DFT results

Mg2Pd (space group Fd-3m)
functional: r2SCAN
mean atomic volume: 18 Å3/atom

Sr2Rh3PtGa4 (space group P-4m2)
functional: r2SCAN
mean atomic volume: 19 Å3/atom

InGaSSe2 (space group Cc)
functional: PBEsol
mean atomic volume: 25 Å3/atom

CrUMoO6 (space group P-31c)
functional: r2SCAN+U
mean atomic volume: 12 Å3/atom

κ-Zr9Re4B
functional: r2SCAN
mean atomic volume: 19 Å3/atom

AgInO(SO4) (space group C2/c)
functional: r2SCAN
mean atomic volume: 13 Å3/atom

YbRhAl (space group Pnma)
functional: r2SCAN
mean atomic volume: 19 Å3/atom
experimental value: volume = 18.35 Å³/atom (293 K, diffraction)

ScTiNi2Be18Si4 (space group I4/mcm)
functional: r2SCAN
mean atomic volume: 10 Å3/atom

Mg4N2Se (space group Cmcm)
functional: r2SCAN
mean atomic volume: 14 Å3/atom

Fr2HfCl6 (space group P-3m1)
functional: r2SCAN
mean atomic volume: 32 Å3/atom

Nb2Ir3 (space group I4/mmm)
functional: PET-OMat-S (machine-learned potential)
mean atomic volume: 16 Å3/atom

NbWGe2Si2 (space group C2/m)
functional: PBEsol
mean atomic volume: 15 Å3/atom

LaGaTeSe (space group Pm), (4+4) SL
functional: PBEsol
mean atomic volume: 26 Å3/atom

Hf10Ga6N (space group P-31m)
functional: PET-MAD-S 1.6 (machine-learned potential)
mean atomic volume: 18 Å3/atom

Y2O2Te (space group I4/mmm)
functional: HSE06
mean atomic volume: 19 Å3/atom

RaSrAm2O6 (space group P2_1/m)
functional: r2SCAN
mean atomic volume: 16 Å3/atom

BaGa6 (space group P4/mmm)
functional: PET-MAD-S 1.6 (machine-learned potential)
mean atomic volume: 22 Å3/atom

CaMnRuGe2 (space group I-4m2)
functional: r2SCAN
mean atomic volume: 18 Å3/atom

AuAl (space group P2_13)
functional: r2SCAN
mean atomic volume: 17 Å3/atom

YGdO3 (space group Ia-3), random alloy
functional: r2SCAN
mean atomic volume: 15 Å3/atom

TaZnAl2 (space group P4/mmm)
functional: PBEsol
mean atomic volume: 15 Å3/atom

gamma-brass Au5Cd8
functional: r2SCAN
mean atomic volume: 19 Å3/atom

Cu3Co4Ge2 (space group P-3m1)
functional: r2SCAN
remark: doubtful
mean atomic volume: 11 Å3/atom

KLiCdSe2 (space group P3m1)
functional: r2SCAN
mean atomic volume: 26 Å3/atom